With DFT (r2SCAN), we obtain for rhombohedral NaSr₃TaO₆(112̄0) surface [R3̄c, #167] (outermost layer 2 Sr, subsurface 2 O, from the bulk band edges) a surface EA of -0.5 eV. Calculations on hexagonal magnesium boron nitride with DFT (PBEsol) yield an atomic volume of 12 Å³ per atom. Experiment gives Mg3BN3 (P63/mmc) a volume of 12.46 Å³/atom (diffraction). With r2SCAN + SOC, we obtain for orthorhombic ammonium pentazolate [Pcca, #54] a valence-band spin-splitting energy of 0.00 meV, a spin-splitting parameter α of the valence band of 0.00 eV Å, a spin splitting of the conduction band of 0.00 meV and a SOC-induced spin-splitting parameter α (conduction band) of 0.00 eV Å. With DFT (r2SCAN), we obtain for tetragonal SrAuAl [P4/nmm, #129] an unscreened Drude plasma energy of 4.97 eV, a smallest principal value of unscreened ħω_p of 1.96 eV, an energy of the lowest-lying plasmon of 8.74 eV, a solar absorptance αs (opaque) of 39 %, a VLT (10 nm film) of 23 % and a spectral width of the indefinite-permittivity range of 0.33 eV. Calculations on rhombohedral Na₂SrPbCl₆ [R3, #146] (applied [112̄0]–[11̄00] shear of +1.12%) with DD-RSH-CAM+SOC yield a calculated minimum direct energy gap of 6.352 eV. Calculations on tetragonal Ni₁₂IrZn₃ [P4/mmm, #123] with DFT (r2SCAN) yield an elastic constant C11 of 277 GPa, an elastic constant C12 of 165 GPa, an elastic constant C13 of 175 GPa, an elastic constant C33 of 263 GPa, an elastic constant C44 of 133 GPa and an elastic constant C66 of 130 GPa. With r2SCAN+rVV10, we obtain for WSe2 [P-6m2] a max. phonon frequency of 311 cm-1, a ⟨ωph⟩ of 190 cm-1, a Debye temperature θD from the average phonon frequency of 364 K, a largest gap in the phonon spectrum of 35 cm-1, a vibrational energy at 0 K of 35.3 meV atom⁻¹ and a constant-volume specific heat capacity at 298 K of 0.203 J/g·K. Experiment gives WSe2 (P63/mmc) a Debye temperature of 235 K (polycrystal, calorimetric, relaxation calorimetry). Calculations on holes in InV3O9 [C2/c] with r2SCAN + SOC (remark: The holes are so heavy that they may hop rather than move in bands, which the calculation assumes) yield a S (900 K, doping 1e+18 cm⁻³) of 853 uV/K, a S (900 K, doping 1e+19 cm⁻³) of 655 uV/K, a S (900 K, doping 1e+20 cm⁻³) of 457 uV/K and a S (900 K, doping 1e+21 cm⁻³) of 261 uV/K. With DFT (r2SCAN), we obtain for orthorhombic indium gallium zinc oxide [Cmcm, #63] a bulk elastic modulus of 169 GPa. With r2SCAN + SOC, we obtain for p-type transport in orthorhombic Ca₄PNSe [Cmcm, #63] a maximum power factor divided by relaxation time at 300 K of 6.3 ×10¹⁰ W/(m K² s), a maximum power factor divided by relaxation time at 600 K of 18 ×10¹⁰ W/(m K² s) and a maximum power factor divided by relaxation time at 900 K of 34 ×10¹⁰ W/(m K² s). Calculations on orthorhombic AlCrSe₃ [Cmc2₁, #36] with r2SCAN+rVV10 yield a K/G of 1.87, a longitudinal speed of sound of 3.84 km/s, a transverse elastic wave velocity vt of 2.14 km/s, an average acoustic velocity of 2.39 km/s, a Debye temperature TD of 252 K and a κph,min of 0.57 W/mK. With r2SCAN with HSE06 band edges, we obtain for a Cuᵢ center in delafossite copper indium oxide (at the allowed chemical potentials that minimize its formation energy) a formation energy at the VBM for charge state +1 of 0.67 eV and a formation energy at the VBM for charge state 0 of 2.25 eV. With DFT (r2SCAN), we obtain for the (010) surface of Er9Fe10Ge10 [Immm] a surface energy per unit area of 1.6 J/m2. Calculations on orthorhombic palladium diantimonide [Pnnm, #58] (uniaxial strain ε = -1.2% along [010]) with PET-OMAD-S (machine-learned potential) (remark: without LO-TO splitting) yield a highest phonon wavenumber at q = 0 (without LO–TO splitting) of 210 cm-1. With r2SCAN+rVV10, we obtain for MgAlAsSe [Pmn21] a ΔHf of -1.0 eV atom⁻¹. Calculations on the (100) surface of HfO2 [Pmn21] (6.8 Å film) with MS1 yield a surface EA of 1.8 eV. In the lab, HfO2 (phase not stated) shows a surface electron affinity of 2.7 eV. Calculations on monoclinic potassium amide [P2₁/m, #11] with r2SCAN+rVV10 yield a layer-to-layer distance in the crystal of 6.07 Å and a closest atomic contact between neighboring layers of 2.25 Å. Calculations on tetragonal TaMoCo₅Pt [P4/mmm, #123] with MACE-MPA-0 (machine-learned potential) yield a polycrystalline shear modulus in the Voigt-Reuss-Hill approximation of 128.8 GPa, a Hill-averaged Young's modulus of 329.4 GPa, an elastic stiffness c11 of 393.1 GPa, an elastic stiffness c12 of 187.6 GPa, an elastic stiffness c13 of 181.6 GPa and an elastic stiffness c33 of 351.0 GPa. With DFT (r2SCAN), we obtain for orthorhombic UBN [Cmcm, #63] a Fermi-level density of states g(EF) in the presence of SOC of 0.35 per eV per atom. With HSE06 + SOC, we obtain for electrons as charge carriers in tetragonal MgZnSn₂As₄ [I4̄, #82] a S (300 K, doping 1e+18 cm⁻³) of -167 uV/K, a S (300 K, doping 1e+19 cm⁻³) of -52 uV/K and a S (300 K, doping 1e+20 cm⁻³) of -48 uV/K. With PBE0, we obtain for the Ta_Hf-Ga_Hf associate in HZO [Pc, #7] (ordered alloy) (remark: the host may rearrange around Ga_Hf–Ta_Hf(+2); the host may rearrange around Ga_Hf(+1)) an Eb (positive if bound) for (Ga_Hf-Ta_Hf)⁺² formed from Ga_Hf⁺¹ + Ta_Hf⁺¹ of 0.07 eV. With DFT (r2SCAN), we obtain for a neutral O vacancy in Ba2MgMoO6 [Fm-3m] (O-rich) an unrelaxed defect formation energy of 6.32 eV. With SG4, we obtain for tetragonal ScAu₄ [I4/m, #87] a lowest Γ-point phonon frequency excluding acoustic modes (imaginary reported as negative) of 80.98 cm-1. Calculations on a V_O center in orthorhombic bismuthyl nitrate [Pcca, #54] (crystallographic site 4d, (x, y, z) = (0.25, 0, 0.01)) with r2SCAN+rVV10 with HSE06 band edges (remark: further charges may be stable) yield a transition level ε(+2/0) measured from the VBM of 2.62 eV and a transition level ε(+2/0) measured down from the CBM of 1.47 eV. With DFT (r2SCAN), we obtain for tetragonal Ba₂In₇Ge [P4̄m2, #115] a reflectance (λ = 450 nm) of 63 %, a reflectance (λ = 550 nm) of 58 %, a reflectance (λ = 633 nm) of 58 % and a reflectance (λ = 650 nm) of 58 %. With DFT (r2SCAN), we obtain for tetragonal Ca₂Ir₃AgGe₄ [P4̄m2, #115] an Ir 5d orbital occupancy per atom of 8.2, an Ir 5d-band center vs. EF (occupied states) of -2.93 eV, an Ag 4d orbital occupancy per atom of 9.7, an Ag 4d-band center vs. EF (occupied states) of -5.79 eV, a Ge 4s orbital occupancy per atom of 1.5 and a Ge 4s-band center vs. EF (occupied states) of -9.34 eV. With DFT (PBEsol), we obtain for orthorhombic HfTaZn [Ima2, #46] a polycrystalline longitudinal sound velocity of 4.221 km/s, a transverse elastic wave velocity in the polycrystal of 2.215 km/s and a Debye temperature ΘD from the average sound velocity of 284.9 K. With DFT (r2SCAN), we obtain for orthorhombic ZrNiSi₂ [Cmcm, #63] a closest Ni–Si contact distance of 2.18 Å and a closest Zr–Si contact distance of 2.81 Å. With r2SCAN+rVV10, we obtain for rhombohedral Er₇IrI₁₂ [R3̄, #148] an atomic volume of 36 Å³ per atom. With GW (G0W0 from r2SCAN), we obtain for Sr3CaS4 [P4/mmm] a calculated band-gap energy of 4.2 eV. Calculations on Heusler LiAg₂In [Fm3̄m, #225] with DFT (r2SCAN) yield an ε2 at 3 eV excluding the intraband (Drude) term of 14 and an ε2 at 5 eV excluding the intraband (Drude) term of 4.4. With r2SCAN + SOC, we obtain for monoclinic silver thioantimonite [P2₁/c, #14] an intrinsic Seebeck coefficient at 900 K of -482 uV/K.